{"formula": "ScTi2B6", "sg": "P6/mmm", "xc": "r2SCAN", "energy above hull [meV/atom]": 13, "cohesive energy [eV/atom]": 6.65, "states at Fermi level [per eV per atom]": 0.20, "unenhanced Sommerfeld coefficient [mJ/(mol K²)]": 4.14, "density [g/cm³]": 4.22}
{"formula": "W–Zr amorphous alloy (60 at.% W and 40 at.% Zr)", "xc": "r2SCAN", "remark": "a learned potential made the glass", "vibrational entropy at 300 K [k_B per atom]": 4.63, "zero-point energy [meV/atom]": 25.3}
{"formula": "CoRuAu₂", "sg": "I4̄m2, no. 119", "case": "using the RuRhAu₂ cell parameters", "xc": "PBEsol+DMFT", "electronic heat capacity coefficient γ [mJ/(mol K²)]": 106.84}
{"formula": "RhCo₆Pd", "sg": "P6̄m2, no. 187", "xc": "PBEsol+DMFT", "electronic heat capacity coefficient γ [mJ/(mol K²)]": 143.28}
{"formula": "EuCuIn₄", "sg": "Cmcm, no. 63", "xc": "r2SCAN, quasi-harmonic to first order, at constant pressure, with the electrons' part, if any", "heat capacity at constant pressure at 300 K by r2SCAN [J/(mol K)]": 153.6}
{"formula": "CoIrAsO₆", "sg": "P3̄1c, no. 163", "xc": "r2SCAN+U", "isochoric heat capacity (50 K) [J/(mol K)]": 19.8, "isochoric heat capacity (100 K) [J/(mol K)]": 58.5, "isochoric heat capacity (200 K) [J/(mol K)]": 124.2, "isochoric heat capacity (298 K) [J/(mol K)]": 163.8, "isochoric heat capacity (600 K) [J/(mol K)]": 205.2, "isochoric heat capacity (1000 K) [J/(mol K)]": 216.9}
{"formula": "YPt₂ZnGa", "sg": "I4̄m2, no. 119", "xc": "r2SCAN", "energy above hull [meV/atom]": 41, "cohesive energy [eV/atom]": 4.91, "states at Fermi level [per eV per atom]": 0.44, "unenhanced Sommerfeld coefficient [mJ/(mol K²)]": 5.15, "density [g/cm³]": 11.16, "formation energy with spin-orbit coupling [eV/atom]": -0.930}
{"formula": "BaBi₅", "sg": "Immm, no. 71", "xc": "r2SCAN+rVV10", "energy above hull [meV/atom]": 58, "cohesive energy [eV/atom]": 2.84, "states at Fermi level [per eV per atom]": 0.55, "unenhanced Sommerfeld coefficient [mJ/(mol K²)]": 7.80, "density [g/cm³]": 9.54, "formation energy with spin-orbit coupling [eV/atom]": -0.357}
{"formula": "Sc₅RhZn₄", "sg": "P4/mmm, no. 123", "xc": "r2SCAN", "energy above hull [meV/atom]": 7, "cohesive energy [eV/atom]": 3.68, "states at Fermi level [per eV per atom]": 0.70, "unenhanced Sommerfeld coefficient [mJ/(mol K²)]": 16.6, "density [g/cm³]": 5.41}
{"formula": "Sc4CoBi", "sg": "C2/c", "xc": "r2SCAN", "energy above hull [meV/atom]": 40, "cohesive energy [eV/atom]": 4.25, "states at Fermi level [per eV per atom]": 0.49, "unenhanced Sommerfeld coefficient [mJ/(mol K²)]": 6.96, "density [g/cm³]": 5.49, "formation energy with spin-orbit coupling [eV/atom]": -0.379}
{"formula": "Cd2RuZn3", "sg": "R-3m", "xc": "PBEsol+DMFT", "electronic heat capacity coefficient γ [mJ/(mol K²)]": 5.640}
{"formula": "SrMg₃", "sg": "R3̄m, no. 166", "xc": "r2SCAN", "energy above hull [meV/atom]": 11, "cohesive energy [eV/atom]": 1.81, "states at Fermi level [per eV per atom]": 0.65, "unenhanced Sommerfeld coefficient [mJ/(mol K²)]": 6.08, "density [g/cm³]": 2.25}
{"formula": "VMoCu₂Al₂", "sg": "P4mm, no. 99", "xc": "PBEsol+DMFT", "electronic heat capacity coefficient γ [mJ/(mol K²)]": 7.710}
{"formula": "Ba2CrTiSe6", "sg": "P-3m1", "xc": "r2SCAN+rVV10", "energy above hull [meV/atom]": 41, "cohesive energy [eV/atom]": 4.49, "states at Fermi level [per eV per atom]": 0.71, "unenhanced Sommerfeld coefficient [mJ/(mol K²)]": 16.8, "density [g/cm³]": 5.58}
{"formula": "Na2GdCl5", "sg": "Pnma", "xc": "r2SCAN", "isochoric heat capacity (50 K) [J/(mol K)]": 80.0, "isochoric heat capacity (100 K) [J/(mol K)]": 144.0, "isochoric heat capacity (200 K) [J/(mol K)]": 181.6, "isochoric heat capacity (298 K) [J/(mol K)]": 191.2, "isochoric heat capacity (600 K) [J/(mol K)]": 197.6, "isochoric heat capacity (1000 K) [J/(mol K)]": 198.4}
{"formula": "TiPd₂Au₂", "sg": "P2₁/m, no. 11", "xc": "r2SCAN", "energy above hull [meV/atom]": 36, "cohesive energy [eV/atom]": 4.38, "states at Fermi level [per eV per atom]": 0.59, "unenhanced Sommerfeld coefficient [mJ/(mol K²)]": 6.95, "density [g/cm³]": 13.66, "formation energy with spin-orbit coupling [eV/atom]": -0.449}
{"formula": "2H-NbS₂", "xc": "PBEsol+DMFT", "electronic heat capacity coefficient γ [mJ/(mol K²)]": 7.776, "measured": "Sommerfeld coefficient = 18.39 mJ/(mol K²) (below 10 K, from the heat capacity, on a polycrystal)"}
{"formula": "HfRhCuSi₂", "sg": "F222, no. 22", "xc": "PBEsol+DMFT", "electronic heat capacity coefficient γ [mJ/(mol K²)]": 5.815}
{"formula": "Bi₂O₂(C₄O₄)", "sg": "C2/m, no. 12", "xc": "r2SCAN+rVV10", "vibrational entropy (50 K) [J/(mol K)]": 32, "vibrational entropy (100 K) [J/(mol K)]": 86, "vibrational entropy (200 K) [J/(mol K)]": 175, "vibrational entropy (298 K) [J/(mol K)]": 245, "vibrational entropy (600 K) [J/(mol K)]": 400, "vibrational entropy (1000 K) [J/(mol K)]": 534}
{"formula": "Y2MgTe3", "sg": "R-3c", "xc": "r2SCAN+rVV10", "energy above hull [meV/atom]": 111, "cohesive energy [eV/atom]": 4.32, "states at Fermi level [per eV per atom]": 0.38, "unenhanced Sommerfeld coefficient [mJ/(mol K²)]": 5.34, "density [g/cm³]": 5.54, "formation energy with spin-orbit coupling [eV/atom]": -1.305}
{"formula": "AgVO₃", "sg": "R3̄, no. 148", "xc": "r2SCAN", "vibrational entropy (50 K) [J/(mol K)]": 12.5, "vibrational entropy (100 K) [J/(mol K)]": 36.0, "vibrational entropy (200 K) [J/(mol K)]": 79.0, "vibrational entropy (298 K) [J/(mol K)]": 114.5, "vibrational entropy (600 K) [J/(mol K)]": 189.5, "vibrational entropy (1000 K) [J/(mol K)]": 250.5}
{"formula": "Sc5Si2Te2", "sg": "Cmce", "xc": "r2SCAN", "energy above hull [meV/atom]": 1, "cohesive energy [eV/atom]": 4.84, "states at Fermi level [per eV per atom]": 0.61, "unenhanced Sommerfeld coefficient [mJ/(mol K²)]": 12.96, "density [g/cm³]": 4.61, "formation energy with spin-orbit coupling [eV/atom]": -1.058}
{"formula": "Hf₃VSe₇Te", "sg": "P3m1, no. 156", "xc": "PBEsol+DMFT", "electronic heat capacity coefficient γ [mJ/(mol K²)]": 33.89}
{"formula": "V₁₂Ge₃Sb", "sg": "Pmmm, no. 47", "xc": "r2SCAN", "energy above hull [meV/atom]": 10, "cohesive energy [eV/atom]": 4.74, "states at Fermi level [per eV per atom]": 1.20, "unenhanced Sommerfeld coefficient [mJ/(mol K²)]": 45.3, "density [g/cm³]": 7.22, "formation energy with spin-orbit coupling [eV/atom]": -0.348}